First-principles data

At the HSE06 level, Cu2ZnZrSe4 (space group Fmm2, No. 42) shows a calculated E_gap of 1.81 eV.
At the r²SCAN+rVV10 level, stannite Cu2HgSiTe4 (space group I-42m) shows a calculated E_gap of 0.30 eV.
At the HSE06 level, GaSnON (space group Pca21, No. 29) shows a calculated E_gap of 2.70 eV.
At the HSE06 level, Li3Cr2VO6 (space group C2/m) shows a calculated E_gap of 2.96 eV.
According to r2SCAN, NbCo2B2 (space group Fmmm, No. 69) has a calculated E_gap of 0.00 eV.
At the PBEsol level, Mn2CoZnC (space group P4/mmm, No. 123) shows a calculated E_gap of 0.00 eV.
According to r2SCAN, MgAl2SiN4 (space group Pmn21, No. 31) has a calculated E_gap of 4.93 eV.
In the lab, MgSiP2 (I-42d) shows a band gap of 2.2 eV. At the PBEsol level, chalcopyrite magnesium silicon diphosphide shows a calculated E_gap of 1.15 eV.
In experiments on ZnSnP2 (chalcopyrite, I-42d), the band gap is 1.66 eV (at Γ). At the r2SCAN level, ZnSnP2 (space group P-4m2) shows a calculated E_gap of 0.86 eV.
At the r2SCAN level, PbYAgF6 (space group P-31c) shows a calculated E_gap of 3.76 eV.
At the HSE06 level, SrMg6Al2 (space group P4/mmm, No. 123) (+0.75% isotropic strain within the (001) plane) shows a calculated E_gap of 0.00 eV.
At the HSE06 level, CuScZrSe4 (space group Imma) shows a calculated E_gap of 0.42 eV.
At the r²SCAN+rVV10 level, GaAl3Te6 (space group Pm, No. 6) shows a calculated E_gap of 0.89 eV.
According to HSE06, FeCoP (space group P4/nmm, No. 129) has a calculated E_gap of 0.00 eV.
At the HSE06 level, YScCr2O8 (space group F222) shows a calculated E_gap of 1.77 eV.
At the HSE06 level, Pb3SeSI2 (space group Cm) (1 + 1 superlattice) shows a calculated E_gap of 1.94 eV.
At the HSE06 level, ErMoO4Br (space group P-1, No. 2) (remark: 4f levels left out) shows a calculated E_gap of 2.99 eV.
At the AM05 level, LiLaPtSn (space group F-43m) shows a calculated E_gap of 0.71 eV.
Measurements on Ni3(PO4)2 (P21/c) find a band gap of 4.74 eV (powder, diffuse reflectance). At the HSE06 level, sarcopside-type nickel orthophosphate shows a calculated E_gap of 5.15 eV.
According to HSE06, Cs2PbClBr5 (space group I4mm, No. 107) has a calculated E_gap of 1.62 eV.
At the HSE06 level, CoCuIn3 (space group P3m1, No. 156) shows a calculated E_gap of 0.00 eV.
In experiments on MgTi2O5 (Cmcm), the band gap is 3.4 eV (pseudobrookite). At the HSE06 level, magnesium dititanate (MgTi2O5) (space group Cmcm, No. 63) shows a calculated E_gap of 4.52 eV.
At the GW (G0W0 from r²SCAN) level, Ag2SnF8 (space group C2/m, No. 12) shows a calculated E_gap of 2.80 eV.
According to HSE06, BaLaCuO4 (space group I4mm, No. 107) has a calculated E_gap of 1.91 eV.